Calculated properties

Q: What does HSE06 give for alpha-ThSi2-type LaSi2 [I4_1/amd]?
A: The density of states N(E) averaged over approximately EF ± 0.4 eV is 0.439 states/eV per atom.

Task: estimate the PBEsol result for Bi2Mn2Ba [P2_1/m] (remark: not the ground state).
Answer: density of states N(E) averaged over approximately EF ± 0.4 eV 0.800 states/eV per atom, degree of spin polarisation around EF -23.87 %, arithmetic mean of the Voigt and Reuss shear moduli 23.16 GPa, modulus of elasticity (Hill average) 58.76 GPa, highest spin magnetic moment among all atomic sites 3.626 Bohr magnetons and polycrystalline Poisson's ratio ν (Hill average) 0.268
In experiments on Bi2Mn2Ba (ThCr2Si2-type, I4/mmm), the ordered moment is 3.83 μB (single crystal, for Mn, 4 K, single-crystal neutron diffraction).

Task: estimate the PBEsol result for AuPd4 [Fmmm].
Answer: density of states N(E) averaged over approximately EF ± 0.4 eV 1.438 states/eV per atom and maximum zone-centre phonon frequency ω_max of the modelled cell 215.3 cm-1

Q: What does r2SCAN give for GaZnSr [P6_3/mmc]?
A: The density of states N(E) averaged over approximately EF ± 0.4 eV is 0.637 states/eV per atom.

Task: estimate the PBEsol result for Al3Cu6Eu2Ba [C2/m] ((010)-plane biaxial strain: +2.4%).
Answer: density of states N(E) averaged over approximately EF ± 0.4 eV 1.461 states/eV per atom, degree of spin polarisation around EF 64.98 %, highest spin magnetic moment among all atomic sites 6.780 Bohr magnetons and average in-plane normal stress (+ tensile, − compressive) 2.578 GPa

Q: What does HSE06 give for In2Cu3Co [Cm]?
A: The density of states N(E) averaged over approximately EF ± 0.4 eV is 0.264 states/eV per atom, the degree of spin polarisation around EF is -15.34 % and the highest spin magnetic moment among all atomic sites is 1.825 Bohr magnetons.

Q: What does PBEsol give for WHfO4 [P4/nmm]?
A: The density of states N(E) averaged over approximately EF ± 0.4 eV is 0.690 states/eV per atom.

Q: What does HSE03 give for LaTa2Ru3 [P4/mmm]?
A: The density of states N(E) averaged over approximately EF ± 0.4 eV is 0.482 states/eV per atom.

Task: estimate the PBEsol result for a neutral vacant La site (VLa) in In3Ag2RhLa3 [P31m] (27 atoms per supercell).
Answer: density of states N(E) averaged over approximately EF ± 0.4 eV 0.819 states/eV per atom

Q: What does r2SCAN give for ZrPd3 [Pm-3m] (remark: doubtful: the average over energy may be far from the value at the Fermi level itself, and can even change the other way)?
A: The density of states N(E) averaged over approximately EF ± 0.4 eV is 0.659 states/eV per atom.

Q: What does TM give for BiSnInAu3 [R3]?
A: The density of states N(E) averaged over approximately EF ± 0.4 eV is 0.424 states/eV per atom.

Task: estimate the LDA result for Cu3AsSe2S2 [Cmm2].
Answer: density of states N(E) averaged over approximately EF ± 0.4 eV 0.430 states/eV per atom and energy relative to the composition-weighted average of Cu3AsS4 and Cu3AsSe4 in their P-43m forms 5.901 meV per atom